hcp Y (P63/mmc): calculated and measured properties

C11. Calculations give 86 GPa with hybrid DFT (HSE06), 73.9 GPa with DFT (LDA), 77.82 GPa with DFT (r2SCAN), 89.3 GPa with PBE0, 76.66 GPa with DFT (PBE), 72.32 GPa with PET-MAD-S 1.6 (machine-learned potential), 71.1 GPa with BLYP, 73.1 GPa with BEEF-vdW, 84.9 GPa with MS2, 74.7 GPa with revPBE, 81.5 GPa with SCAN, 94.5 GPa with HSE06+D3, 83.2 GPa with LAK and 76.91 GPa with DFT (PBEsol). Experiment gives 75 GPa and 78 GPa.

Resistivity at 300 K. Calculations give 50.96 μΩ cm with DFT (PBEsol) and 60.55 μΩ cm with DFT (r2SCAN). In the lab it is 55 μΩ cm and 59.6 μΩ cm (hcp, 298 K).

Band gap. Calculations give 0.00 eV with BEEF-vdW, 0.00 eV with DFT (LDA), 0.00 eV with optB88-vdW, 0.00 eV with rev-vdW-DF2, 0.00 eV with DFT (PBEsol), 0.00 eV with BLYP, 0.00 eV with vdW-DF-C09, 0.00 eV with hybrid DFT (HSE06), 0.00 eV with DFT (r2SCAN), 0.00 eV with rVV10, 0.00 eV with DFT (PBE), 0.00 eV with HSE03, 0.00 eV with revPBE and 0.00 eV with PBE+SOC. Experiment gives 0 eV (α, a metal, no gap).